DFT results

At the r2SCAN level, trigonal SrW$_{5}$Ge$_{3}$ (P-3m1, trigonal) shows an atomic volume of 19.4 Å^3/atom.
At the r2SCAN level, triclinic Au$_{4}$In$_{2}$Ge (P-1, triclinic) shows an atomic volume of 21.1 Å^3/atom.
According to PET-OMat-S (machine-learned potential), wurtzite BP has an atomic volume of 11.8 Å^3/atom. When BP (F-43m) is measured, the volume is 11.77 Å³/atom (diffraction).
According to HISS, orthorhombic CdHg$_{2}$ZnTe$_{4}$ (Amm2, orthorhombic) has an atomic volume of 33.0 Å^3/atom.
At the r²SCAN+rVV10 level, triclinic C$_{5}$H$_{8}$BrIN$_{2}$OS (P-1, triclinic) shows an atomic volume of 12.8 Å^3/atom. Measurements on C5H8BrIN2OS (P-1) find a volume of 13.41 Å³/atom (294 K, diffraction).
According to HSE06, Al3GaP2AsSb (Pmm2) has an atomic volume of 23.1 Å^3/atom.
According to r2SCAN, MnCo3 (P4/mmm) has an atomic volume of 11.6 Å^3/atom.
At the r²SCAN+rVV10 level, cubic NaBi$_{3}$Se$_{4}$ (Pm-3m, cubic) shows an atomic volume of 27.1 Å^3/atom.
At the r2SCAN level, tetragonal Cu$_{2}$HgPbS$_{4}$ (I-42m, tetragonal) (pressurized to 3 GPa) shows an atomic volume of 21.3 Å^3/atom.
At the r²SCAN+rVV10 level, trigonal Zn$_{3}$TeSe$_{2}$ (P3m1, trigonal) shows an atomic volume of 24.3 Å^3/atom.
According to LAK, hexagonal WNi$_{2}$ (P6/mmm, hexagonal) has an atomic volume of 12.6 Å^3/atom.
At the r2SCAN level, Ti6MnIn2 (P-62m) shows an atomic volume of 18.0 Å^3/atom.
According to MS-B86bl, rhombohedral Ca$_{2}$Rh$_{3}$Zn (R-3m, rhombohedral) has an atomic volume of 18.0 Å^3/atom.
At the PET-MAD-S 1.6 (machine-learned potential) level, rhombohedral Hf$_{2}$Zr$_{2}$CN$_{3}$ (R-3m, rhombohedral) shows an atomic volume of 12.2 Å^3/atom.
At the r2SCAN level, monoclinic Cd$_{2}$Zn$_{2}$Te$_{3}$Se (C2, monoclinic) shows an atomic volume of 30.1 Å^3/atom.
At the r2SCAN level, tetragonal TaVRu$_{2}$ (P4/mmm, tetragonal) shows an atomic volume of 14.5 Å^3/atom.